| formula | symmetry | method | result | measured |
|---|---|---|---|---|
| Ca2RhNbO6 | P21/c, monoclinic | r2SCAN | rigidity modulus 88.1 GPa; Young's modulus of elasticity 228 GPa; Poisson's ratio 0.30; density ρ 5.28 g/cm3; bulk modulus −V(∂P/∂V) 185 GPa; AU 0.61 | - |
| Pt2RhSb | P4/mmm, tetragonal | r2SCAN | rigidity modulus 54.7 GPa; Young's modulus of elasticity 151 GPa; Poisson's ratio 0.38; density ρ 15.9 g/cm3; bulk modulus −V(∂P/∂V) 216 GPa; AU 0.13 | - |
| P | C2/m, monoclinic | r2SCAN+rVV10 | rigidity modulus 4 GPa; Young's modulus of elasticity 10 GPa | P (white, I-43m): shear modulus 1.77 GPa, Young's modulus 4.61 GPa |
| perovskite BaZrS3 | Pnma, orthorhombic | r2SCAN+rVV10 | rigidity modulus 36 GPa; Young's modulus of elasticity 95 GPa | Young's modulus 84.2 GPa (single crystal, nanoindentation) |
| Cu3In3SiSe8 | P-4, tetragonal | r2SCAN+rVV10 | rigidity modulus 22.6 GPa; Young's modulus of elasticity 59.5 GPa; Poisson's ratio 0.32; density ρ 5.44 g/cm3; bulk modulus −V(∂P/∂V) 53.7 GPa; AU 0.94 | - |
| BaGd2Te4 | Pnma, orthorhombic | r2SCAN+rVV10 | rigidity modulus 21.0 GPa; Young's modulus of elasticity 54.2 GPa; Poisson's ratio 0.29; density ρ 6.35 g/cm3; bulk modulus −V(∂P/∂V) 42.4 GPa; AU 0.15 | - |
| ScAuZn | P-62m, hexagonal | r2SCAN | rigidity modulus 32.8 GPa; Young's modulus of elasticity 89.4 GPa; Poisson's ratio 0.36; density ρ 9.42 g/cm3; bulk modulus −V(∂P/∂V) 105 GPa; AU 0.88 | - |
| KOs2O6 | P-1, triclinic | r2SCAN | rigidity modulus 59.7 GPa; Young's modulus of elasticity 150 GPa; Poisson's ratio 0.26; density ρ 7.70 g/cm3; bulk modulus −V(∂P/∂V) 89.3 GPa; AU 1.1 | KOs2O6 (Fd-3m): bulk modulus 154 GPa (295 K, synchrotron powder XRD in a diamond anvil cell to 32.5 GPa) |
| Rb3Au2Br | P4/mmm | r2SCAN | rigidity modulus 10 GPa; Young's modulus of elasticity 24 GPa | - |
| SrSnF6 | Fm-3m, cubic | r2SCAN | rigidity modulus 19.2 GPa; Young's modulus of elasticity 51.3 GPa; Poisson's ratio 0.34; density ρ 3.17 g/cm3; bulk modulus −V(∂P/∂V) 51.9 GPa; AU 11 | - |
| CdAlAsSe | Pmn21, orthorhombic | r2SCAN | rigidity modulus 27 GPa; Young's modulus of elasticity 70 GPa | - |
| Sr2Th4H13 | Pmm2 | r2SCAN | rigidity modulus 35 GPa; Young's modulus of elasticity 91 GPa | - |